{"compound": "hafnium germanate", "space_group": "I4₁/a, #88", "system": "shear strain of +2.25% between the [110] and [001] directions", "method": "hybrid DFT (HSE06)", "computed Eg (direct) [eV]": 6.397, "E_strain [meV per atom]": 0.982, "shear stress τ [GPa]": 1.968}
{"compound": "C₈H₉NSe", "space_group": "P-1, #2", "system": "(001) biaxial strain, ε = -0.75%", "method": "HSEsol", "computed Eg (direct) [eV]": 2.896}
{"compound": "SnTiO3", "space_group": "I4/m", "method": "MS0", "computed Eg (direct) [eV]": 1.554}
{"compound": "GeZr₂S₃Se₃", "space_group": "P3m1, #156", "system": "(10-10) biaxial strain, ε = +1.5%", "method": "hybrid DFT (HSE06)", "computed Eg (direct) [eV]": 1.382}
{"compound": "aluminum arsenate", "space_group": "Cmmm, #65", "method": "DFT (PBEsol)", "remark": "doubtful: two programs disagree under PBEsol", "computed Eg (direct) [eV]": 1.366}
{"compound": "TiPtO₄", "space_group": "P2/m, #10", "method": "HSE06+D3(BJ)", "remark": "doubtful", "computed Eg (direct) [eV]": 1.360}
{"compound": "OsPSb", "space_group": "Pmn2₁, #31", "system": "in the OsAsSb lattice", "method": "DFT (r2SCAN)", "computed Eg (direct) [eV]": 1.032}
{"compound": "GaB2N2P", "space_group": "P3m1", "method": "DFT (r2SCAN)", "computed Eg (direct) [eV]": 0.608}
{"compound": "Pb₃CdS₂Se₂", "space_group": "R3m, #160", "method": "vdW-DF-cx", "computed Eg (direct) [eV]": 0.590}
{"compound": "Cd₂HgZn₃S₆", "space_group": "P3m1, #156", "system": "(10-10) biaxial strain, ε = +1%", "method": "HSEsol+SOC", "computed Eg (direct) [eV]": 1.653}
{"compound": "Cs₂TiClBr₅", "space_group": "I4mm, #107", "method": "TPSSh", "computed Eg (direct) [eV]": 2.499}
{"compound": "CdHfN₂", "space_group": "R-3m, #166", "method": "N12-SX", "computed Eg (direct) [eV]": 3.342}
{"compound": "Cu₂SiO₃", "space_group": "Cmc2₁, #36", "system": "(100) biaxial strain, ε∥ = +1.6%, ε⊥ = 0", "method": "PBEsol+D3", "computed Eg (direct) [eV]": 1.087}
{"compound": "Al₃P₂Sb", "space_group": "I-4m2, #119", "method": "DFT (r2SCAN)", "computed Eg (direct) [eV]": 1.519}
{"compound": "B₂NP (110)", "space_group": "Pmc2₁, #26", "system": "t_film = 7.5 Å", "method": "DFT (PBEsol)", "computed Eg (direct) [eV]": 1.427}
{"compound": "gold(III) chloride", "space_group": "P2₁/c, #14", "method": "r2SCAN+D3(BJ)", "computed Eg (direct) [eV]": 1.484}
{"compound": "Cd5Se2Te3", "space_group": "R3m", "method": "hybrid DFT (HSE06)", "computed Eg (direct) [eV]": 1.036}
{"compound": "Zn₅S₄Te (100)", "space_group": "I-4, #82", "system": "t_film = 4.3 Å", "method": "hybrid DFT (HSE06)", "computed Eg (direct) [eV]": 3.029}
{"compound": "Sc₂MgO₄", "space_group": "R3m, #160", "method": "ωB97X", "computed Eg (direct) [eV]": 10.31}
{"compound": "Cd₂ZnSTe₂", "space_group": "Cm, #8", "method": "hybrid DFT (HSE06)", "computed Eg (direct) [eV]": 1.587}
{"compound": "Rb₃Al₂GaBi₃H₃", "space_group": "R3, #146", "system": "ε_[1-100] = +1%, uniaxial", "method": "GW (G₀W₀@r2SCAN)", "computed Eg (direct) [eV]": 0.968}
{"compound": "GaAl3N4", "space_group": "P-43m", "system": "+1.5% biaxial strain in the (001) plane", "method": "GW (G₀W₀@r2SCAN)", "computed Eg (direct) [eV]": 4.812, "lab value": "Al0.75Ga0.25N (alloy, wurtzite, P63mc): band gap 5.25 eV (film, 300 K, deep-UV photoluminescence)"}
{"compound": "cadmium titanate", "space_group": "Pnma, #62", "system": "ε_[001] = -1.6%, uniaxial", "method": "M08-SO", "computed Eg (direct) [eV]": 7.091, "optical transition energy (median) [eV]": 11.03, "lab value": "unstrained CdTiO3 (Pnma): band gap 2.8 eV (powder, diffuse reflectance)"}
{"compound": "tetragonal silver gallium sulfide", "method": "hybrid DFT (HSE06)", "computed Eg (direct) [eV]": 2.229, "lab value": "band gap 2.73 eV"}
{"compound": "Mg₄STe₃", "space_group": "Cm, #8", "method": "PBE0", "computed Eg (direct) [eV]": 3.438}
{"compound": "Ac₃O₄Br", "space_group": "P4/mmm, #123", "method": "hybrid DFT (HSE06)", "computed Eg (direct) [eV]": 3.791}
{"compound": "GaAl7N8", "space_group": "Cmmm", "method": "DD-RSH-CAM", "computed Eg (direct) [eV]": 5.931}
{"compound": "germanium phosphide", "system": "sheet", "method": "r2SCAN+D3(BJ)", "computed Eg (direct) [eV]": 2.427}
{"compound": "Rb2NaAgTiSe4", "space_group": "C222", "system": "at 4 GPa", "method": "hybrid DFT (HSE06)", "computed Eg (direct) [eV]": 2.131}
{"compound": "bismuth bromide", "space_group": "C2/m, #12", "system": "(001) biaxial strain, ε = -0.5%", "method": "hybrid DFT (HSE06)", "computed Eg (direct) [eV]": 3.489}
{"compound": "Cs₃H₂F", "space_group": "P-3m1, #164", "method": "hybrid DFT (HSE06)", "computed Eg (direct) [eV]": 3.943, "optical transition energy (median) [eV]": 11.35, "total energy with respect to the Cmcm structure [meV per atom]": -0.03}
{"compound": "GeSbSe", "space_group": "C2/m", "system": "sheet, 1 layer", "method": "rev-vdW-DF2", "remark": "doubtful: the gap is so narrow that the bands may be crossed or inverted", "computed Eg (direct) [eV]": 0.562}